Crystal; Space group; Case; Functional; Remark; Result; experiment
Rb2Ni2NpS4; C2/m; -; DFT-r2SCAN; -; "energy above hull 28 meV/atom; cohesive energy 4.28 eV/atom; states at Fermi level 0.41 per eV per atom; unenhanced Sommerfeld coefficient 8.64 mJ/(mol K²); density 5.18 g/cm³; formation energy with spin-orbit coupling -1.270 eV/atom"; -
BaMg3Zn2; P6/mmm; -; DFT-r2SCAN; -; "energy above hull 13 meV/atom; cohesive energy 1.83 eV/atom; states at Fermi level 0.48 per eV per atom; unenhanced Sommerfeld coefficient 6.84 mJ/(mol K²); density 3.77 g/cm³"; -
hafnium zinc carbide (Hf3Zn3C); Fd-3m, No. 227; -; DFT-r2SCAN; -; "vibrational entropy (50 K) 21.0 J/(mol K); vibrational entropy (100 K) 77.0 J/(mol K); vibrational entropy (200 K) 165.9 J/(mol K); vibrational entropy (298 K) 226.1 J/(mol K); vibrational entropy (600 K) 341.6 J/(mol K); vibrational entropy (1000 K) 429.1 J/(mol K)"; -
Mg2BN2Cl; Pbca, No. 61; -; DFT-r2SCAN; -; "isochoric heat capacity (50 K) 17.4 J/(mol K); isochoric heat capacity (100 K) 47.4 J/(mol K); isochoric heat capacity (200 K) 87.0 J/(mol K); isochoric heat capacity (298 K) 107.4 J/(mol K); isochoric heat capacity (600 K) 132.0 J/(mol K); isochoric heat capacity (1000 K) 141.6 J/(mol K)"; -
lanthanum nickel iridium arsenide (La2Ni3IrAs4); P-4m2, No. 115; -; DFT-r2SCAN; -; "cohesive energy 4.93 eV/atom; states at Fermi level 0.35 per eV per atom; unenhanced Sommerfeld coefficient 8.2 mJ/(mol K²); density 8.98 g/cm³; formation energy with spin-orbit coupling -0.889 eV/atom"; -
intermetallic La2Ni12Cu5; R-3m, No. 166; -; DFT-r2SCAN; -; "energy above hull 54 meV/atom; cohesive energy 4.47 eV/atom; states at Fermi level 0.85 per eV per atom; unenhanced Sommerfeld coefficient 38.2 mJ/(mol K²); density 8.75 g/cm³"; -
intermetallic FeIr2Pt; C2/m, No. 12; -; DFT-r2SCAN; -; "energy above hull 73 meV/atom; cohesive energy 6.26 eV/atom; states at Fermi level 0.78 per eV per atom; unenhanced Sommerfeld coefficient 7.32 mJ/(mol K²); density 18.77 g/cm³; formation energy with spin-orbit coupling -0.107 eV/atom"; -
cobalt ruthenium sulfide (CoRuS2); P-4m2, No. 115; -; r2SCAN+rVV10; -; "energy above hull 189 meV/atom; cohesive energy 4.83 eV/atom; states at Fermi level 0.33 per eV per atom; unenhanced Sommerfeld coefficient 3.12 mJ/(mol K²); density 5.54 g/cm³"; -
titanium tungsten germanide (TiWGe4); F222, No. 22; -; PBEsol+DMFT; -; electronic heat capacity coefficient γ 5.628 mJ/(mol K²); -
intermetallic LaY11; P6/mmm, No. 191; -; DFT-r2SCAN; -; "energy above hull 58 meV/atom; cohesive energy 4.05 eV/atom; states at Fermi level 1.08 per eV per atom; unenhanced Sommerfeld coefficient 30.6 mJ/(mol K²); density 4.54 g/cm³"; -
potassium vanadium oxide (KVO3); Pbcm, No. 57; -; r2SCAN, harmonic; -; "ratio of the lowest phonon gap's upper edge to its lower (1 if there is no gap) by r2SCAN 1.26; zero-point energy by r2SCAN 65.8 meV per atom; vibrational entropy at 298 K by r2SCAN 126.0 J/(mol K)"; -
Pd6Sb2Se; P-62m, No. 189; -; DFT-r2SCAN; -; "energy above hull 116 meV/atom; cohesive energy 3.90 eV/atom; states at Fermi level 0.65 per eV per atom; unenhanced Sommerfeld coefficient 13.77 mJ/(mol K²); density 10.43 g/cm³; formation energy with spin-orbit coupling -0.314 eV/atom"; -
titanium molybdenum germanide (TiMoGe4); C2/m, No. 12; -; DFT-r2SCAN; -; "energy above hull 112 meV/atom; cohesive energy 4.49 eV/atom; states at Fermi level 0.33 per eV per atom; unenhanced Sommerfeld coefficient 4.62 mJ/(mol K²); density 7.77 g/cm³"; -
actinium magnesium iridium oxide (Ac2MgIrO6); P21/c, No. 14; -; DFT-r2SCAN; -; "energy above hull 0.0 meV/atom; cohesive energy 6.07 eV/atom; states at Fermi level 0.12 per eV per atom; unenhanced Sommerfeld coefficient 2.9 mJ/(mol K²); density 9.87 g/cm³; formation energy with spin-orbit coupling -2.783 eV/atom"; -
terbium rhenium boride (TbReB4); Pbam, No. 55; -; DFT-r2SCAN; 4f levels left out; "energy above hull 0.0 meV/atom; states at Fermi level 0.25 per eV per atom; unenhanced Sommerfeld coefficient 3.54 mJ/(mol K²); density 10.34 g/cm³; formation energy with spin-orbit coupling -0.637 eV/atom"; -
face-centered cubic Ru; -; -; DFT-r2SCAN; -; "mean linear thermal expansion coefficient at 300 K 8.099 10⁻⁶/K; mean Grüneisen parameter at 300 K 2.734; heat capacity at constant pressure at 300 K 24.85 J/(mol K); entropy at 298.15 K 32.05 J/(mol K)"; "Ru (P63/mmc): standard entropy 28.5 J/(mol K) (298.15 K, evaluated compilation); Ru (hcp, P63/mmc): linear thermal expansion coefficient 6.4 10⁻⁶/K, heat capacity 24.06 J/(mol K) (298 K)"
intermetallic Fe3RhPd2; Cmmm, No. 65; -; DFT-r2SCAN; -; "energy above hull 59 meV/atom; cohesive energy 4.73 eV/atom; states at Fermi level 0.77 per eV per atom; unenhanced Sommerfeld coefficient 10.86 mJ/(mol K²); density 9.81 g/cm³"; -
MnP-type MoAs; Pnma, No. 62; -; DFT-r2SCAN; -; "energy above hull 44 meV/atom; cohesive energy 4.52 eV/atom; states at Fermi level 0.51 per eV per atom; unenhanced Sommerfeld coefficient 2.40 mJ/(mol K²); density 8.72 g/cm³"; -
CdHgSeS; R3m, No. 160; -; r2SCAN, harmonic, at constant volume; -; harmonic heat capacity at 298 K by r2SCAN 95.2 J/(mol K); -
intermetallic CrFeCoRu; I-4m2, No. 119; (1,1) superlattice; PBEsol+DMFT; -; electronic heat capacity coefficient γ 22.988 mJ/(mol K²); -
Co2DyBC; I4mm, No. 107; -; PBEsol+DMFT; -; electronic heat capacity coefficient γ 5.230 mJ/(mol K²); -
strontium cobalt scandium nitride (Sr2Co2ScN3); Cmc21, No. 36; -; PET-OMat, harmonic, on a structure that the potential relaxed and DFT didn't; -; "ratio of the lowest phonon gap's upper edge to its lower (1 if there is no gap) by a learned potential 1.25; zero-point energy by a learned potential 56.2 meV per atom; vibrational entropy at 298 K by a learned potential 200.0 J/(mol K)"; -
strontium rhodium arsenide (Sr2RhAs); P21/m, No. 11; -; r2SCAN+rVV10; -; "energy above hull 132 meV/atom; cohesive energy 4.01 eV/atom; states at Fermi level 0.10 per eV per atom; unenhanced Sommerfeld coefficient 1.00 mJ/(mol K²); density 5.45 g/cm³"; -
MnP-type VS; -; (001) biaxial strain, ε∥ = +1%, ε⊥ = 0; PBEsol+DMFT; -; electronic heat capacity coefficient γ 7.342 mJ/(mol K²); -
melt-quenched amorphous Si12B10C46H32 (2.359 g/cc); -; -; r2SCAN+rVV10; a learned potential made the glass; "vibrational entropy at 300 K 0.722 k_B per atom; zero-point energy 190 meV/atom"; -
melt-quenched amorphous In8Se56S36; -; -; r2SCAN+rVV10; a learned potential made the glass; "vibrational entropy at 300 K 4.85 k_B per atom; zero-point energy 30.3 meV/atom"; -
rhodium telluride (Rh2Te3); R-3c, No. 167; -; DFT-r2SCAN; -; "energy above hull 11 meV/atom; cohesive energy 3.97 eV/atom; states at Fermi level 0.30 per eV per atom; unenhanced Sommerfeld coefficient 3.55 mJ/(mol K²); density 8.43 g/cm³; formation energy with spin-orbit coupling -0.422 eV/atom"; -
Sr2Cu4AlSi3; P-4m2; -; DFT-r2SCAN; -; "energy above hull 75 meV/atom; cohesive energy 4.01 eV/atom; states at Fermi level 0.39 per eV per atom; unenhanced Sommerfeld coefficient 9.3 mJ/(mol K²); density 5.13 g/cm³"; -
potassium hafnium telluride (KHf2Te4); C2/m, No. 12; -; r2SCAN+rVV10; -; "energy above hull 0.0 meV/atom; cohesive energy 4.53 eV/atom; states at Fermi level 0.37 per eV per atom; unenhanced Sommerfeld coefficient 6.02 mJ/(mol K²); density 6.29 g/cm³; formation energy with spin-orbit coupling -1.046 eV/atom"; -
silver vanadium oxide (AgV2O6); P-1, No. 2; -; DFT-r2SCAN; -; "isochoric heat capacity (50 K) 23.4 J/(mol K); isochoric heat capacity (100 K) 68.4 J/(mol K); isochoric heat capacity (200 K) 132.3 J/(mol K); isochoric heat capacity (298 K) 166.5 J/(mol K); isochoric heat capacity (600 K) 205.2 J/(mol K); isochoric heat capacity (1000 K) 216.9 J/(mol K)"; -
Y2N; R-3m; -; a learned potential, harmonic, on a structure that the potential relaxed and DFT didn't; -; "ratio of the lowest phonon gap's upper edge to its lower (1 if there is no gap) by a learned potential 1.417; zero-point energy by a learned potential 43.1 meV per atom; vibrational entropy at 298 K by a learned potential 80.4 J/(mol K)"; -
chromium boride (CrB); Cmcm, No. 63; -; PBEsol+DMFT; -; electronic heat capacity coefficient γ 4.124 mJ/(mol K²); -